Within r²SCAN, Ga3N3V4Zr2 [#15] is found to have an energy above hull of 0.0 meV/atom, a cohesive energy of 5.49 eV/atom, a states at Fermi level of 0.45 per eV per atom, an unenhanced Sommerfeld coefficient of 12.6 mJ/(mol K²) and a density of 6.90 g/cm³.
Within PBEsol+DMFT, Cr2FeGaN [#123] is found to have an electronic heat capacity coefficient γ of 81.10 mJ/(mol K²).
Within PBEsol+DMFT, a (100) slab of tetragonal chromium monoboride (CrB) (t_film = 4.3 Å) is found to have an electronic heat capacity coefficient γ of 16.858 mJ/(mol K²).
ZnO (zinc oxide) [#186] was studied in r²SCAN, where its vibrational entropy (50 K) equals 3.6 J/(mol K), its vibrational entropy (100 K) equals 12.4 J/(mol K), its vibrational entropy (200 K) equals 29.6 J/(mol K), its vibrational entropy (298 K) equals 44.2 J/(mol K), its vibrational entropy (600 K) equals 75.0 J/(mol K) and its vibrational entropy (1000 K) equals 99.4 J/(mol K). Measurements on ZnO (zincite, P63mc) find a standard entropy of 43.64 J/(mol K) (298 K).
Within PBEsol, ordered Ga0.5Al0.5As [#10] is found to have a lowest optical phonon at the zone centre (negative if imaginary) of 48.09 cm⁻¹, a mean linear thermal expansion coefficient at 300 K of 5.589 10⁻⁶/K, a mean Grüneisen parameter at 300 K of 0.671, a heat capacity at constant pressure at 300 K of 45.76 J/(mol K) and an entropy at 298.15 K of 62.04 J/(mol K).
Within PBEsol+DMFT, AlCoCuRu [#99] is found to have an electronic heat capacity coefficient γ of 19.692 mJ/(mol K²).
KPb2Cl5 (potassium lead chloride) [#14] was studied in r2SCAN+rVV10, where its vibrational entropy (50 K) equals 62.4 J/(mol K), its vibrational entropy (100 K) equals 151.2 J/(mol K), its vibrational entropy (200 K) equals 271.2 J/(mol K), its vibrational entropy (298 K) equals 348.0 J/(mol K), its vibrational entropy (600 K) equals 484.8 J/(mol K) and its vibrational entropy (1000 K) equals 586.4 J/(mol K).
Within r²SCAN, Mg2Sb2Zn [#72] is found to have an isochoric heat capacity (50 K) of 51.0 J/(mol K), an isochoric heat capacity (100 K) of 92.0 J/(mol K), an isochoric heat capacity (200 K) of 114.5 J/(mol K), an isochoric heat capacity (298 K) of 120.0 J/(mol K), an isochoric heat capacity (600 K) of 123.5 J/(mol K) and an isochoric heat capacity (1000 K) of 124.5 J/(mol K).
a-FeCoB (atomic ratio Fe:Co:B = 78:12:10) was studied in r²SCAN (remark: a learned potential made the glass), where its vibrational entropy at 300 K equals 3.30 k_B per atom and its zero-point energy equals 42.4 meV/atom.
FeMnN2 [#122] was studied in r²SCAN, where its energy above hull equals 43 meV/atom, its cohesive energy equals 4.69 eV/atom, its states at Fermi level equals 0.34 per eV per atom, its unenhanced Sommerfeld coefficient equals 3.24 mJ/(mol K²) and its density equals 5.35 g/cm³.
Cs3I9NaPu2 [#12] was studied in r2SCAN+U, where its energy above hull equals 0.0 meV/atom, its states at Fermi level equals 0.56 per eV per atom, its unenhanced Sommerfeld coefficient equals 19.8 mJ/(mol K²), its density equals 4.62 g/cm³ and its states at Fermi level with spin-orbit coupling equals 0.58 per eV per atom.
Within r2SCAN+rVV10, ordered Ga0.75Al0.25Sb [#215] is found to have a volume at 300 K of 28.83 Å³/atom, a density at 300 K of 5.21 g/cm³, a static bulk modulus of 56 GPa, a bulk modulus at 0 K of 56 GPa, a bulk modulus at 300 K of 55 GPa and a heat capacity at constant pressure at 300 K of 47.2 J/(mol K).
BaCa5Mg6 [#65] was studied in r²SCAN, where its energy above hull equals 41 meV/atom, its cohesive energy equals 1.95 eV/atom, its states at Fermi level equals 0.84 per eV per atom, its unenhanced Sommerfeld coefficient equals 23.8 mJ/(mol K²) and its density equals 2.03 g/cm³.
Within r²SCAN, Mg14ZrSn [P-6m2] is found to have an energy above hull of 70 meV/atom, a cohesive energy of 2.07 eV/atom, a states at Fermi level of 0.42 per eV per atom, an unenhanced Sommerfeld coefficient of 15.7 mJ/(mol K²), a density of 2.54 g/cm³ and a formation energy with spin-orbit coupling of -0.013 eV/atom.
Within PBEsol+DMFT, Ru2Si2Y [#69] is found to have an electronic heat capacity coefficient γ of 5.655 mJ/(mol K²).
Within first-order quasi-harmonic phonons in HSE06 (with r2SCAN's k-mesh correction), titanium dioxide-II (TiO2) is found to have a Reuss bulk modulus at 300 K by HSE06 of 228.1 GPa, a mean linear thermal expansion from 300 to 1000 K by HSE06 of 8.1 10⁻⁶/K, a mean linear thermal expansion at 300 K by HSE06 of 6.7 10⁻⁶/K, a mean Grüneisen parameter at 300 K by HSE06 of 1.54, a heat capacity at constant pressure at 300 K by HSE06 of 55.8 J/(mol K) and a thermal pressure coefficient at 300 K by HSE06 of 4.62 MPa/K. Experiment gives TiO2 (Pbcn) a bulk modulus of 258 GPa (powder). Experiment gives TiO2 (phase not stated) a heat capacity of 55 J/(mol K) (298 K). Experiment gives TiO2 (rutile, P42/mnm) a linear thermal expansion coefficient of 8.3 10⁻⁶/K (commercial ceramic) and a Grüneisen parameter of 1.3 (298 K).
Within r²SCAN, Mn5Si2 [P41212] is found to have an isochoric heat capacity (50 K) of 25.2 J/(mol K), an isochoric heat capacity (100 K) of 82.6 J/(mol K), an isochoric heat capacity (200 K) of 138.6 J/(mol K), an isochoric heat capacity (298 K) of 156.1 J/(mol K), an isochoric heat capacity (600 K) of 170.1 J/(mol K) and an isochoric heat capacity (1000 K) of 172.9 J/(mol K).
Sr2Cu3Ga2 [C2/m] was studied in r²SCAN, where its energy above hull equals 94 meV/atom, its cohesive energy equals 3.21 eV/atom, its states at Fermi level equals 0.50 per eV per atom, its unenhanced Sommerfeld coefficient equals 8.19 mJ/(mol K²) and its density equals 5.71 g/cm³.
AlGa5 [#11] was studied in r²SCAN, where its energy above hull equals 89 meV/atom, its cohesive energy equals 2.88 eV/atom, its states at Fermi level equals 0.32 per eV per atom, its unenhanced Sommerfeld coefficient equals 4.50 mJ/(mol K²) and its density equals 5.79 g/cm³.
Ba2CoH6O6 [#14] was studied in r2SCAN+U, where its vibrational entropy (50 K) equals 27 J/(mol K), its vibrational entropy (100 K) equals 84 J/(mol K), its vibrational entropy (200 K) equals 194 J/(mol K), its vibrational entropy (298 K) equals 282 J/(mol K), its vibrational entropy (600 K) equals 472 J/(mol K) and its vibrational entropy (1000 K) equals 630 J/(mol K).
NiRhSc2 [#123] was studied in PBEsol+DMFT, where its electronic heat capacity coefficient γ equals 5.332 mJ/(mol K²).
Within PBEsol+DMFT, B4NiZr [#65] is found to have an electronic heat capacity coefficient γ of 3.852 mJ/(mol K²).
Within r2SCAN+rVV10, amorphous Si20S53Te27 (remark: a learned potential made the glass) is found to have a vibrational entropy at 300 K of 4.05 k_B per atom and a zero-point energy of 43.3 meV/atom.
Co4NiPt3 [#71] was studied in PBEsol+DMFT, where its electronic heat capacity coefficient γ equals 158.96 mJ/(mol K²).